DFT results

With r²SCAN, we obtain for the 119Sn nuclear gamma resonance (NGR) spectrum of Mn15SnO24 [R-3, #148] a δ_IS (Sn, rel. to CaSnO3 or SnO2) of 0.20 mm/s, a Sn quadrupole splitting of -0.24 mm/s, a principal EFG component V_zz at the Sn site of 2.93 ×10²¹ V/m² and a quadrupole asymmetry parameter for tin of 0.00. With r2SCAN+rVV10, we obtain for LiMnAs [P4/nmm] a largest site-resolved magnetic moment of 4.01 μB, a magnetization of 0.00 T and an E(lowest non-FM order) − E(FM) of -435 meV per magnetic atom. Measurements on it find an ordered moment of 3.72 μB (for Mn, at 1.6 K, by neutron diffraction, on a powder). With r2SCAN+rVV10, we obtain for RbBa2PaS5 [Immm] a mean Rb Bader volume of 32.0 Å³, a mean Ba Bader volume of 28.6 Å³, a mean Pa Bader volume of 18.2 Å³ and a mean S Bader volume of 36.0 Å³. Calculations on La2Au3Ga [Pmm2, #25] with r²SCAN yield a density of states at the Fermi energy including spin-orbit interaction of 0.58 per eV per atom. Calculations on CaMnSiO4 [Cmcm, #63] with r2SCAN+U yield an energy above the convex hull of 44 meV per atom and a calculated density of 3.58 g/cm^3. In experiments on CaMnSiO4 (glaucochroite, Pnma), the density is 3.48 g/cm³. Calculations on Pr2Re3B6 [C2/c, #15] with r²SCAN yield an elastic constant C46 of -11.3 GPa. Calculations on HfHgSe2 [P3m1, #156] with r²SCAN yield a hole effective mass (harmonic mean over directions) of 0.883 m_0. With r2SCAN+rVV10, we obtain for C6H9N2O5P [Cc] a m_e* along a of 5.5 m_0 and a m_e* (⊥ ab) of 12 m_0.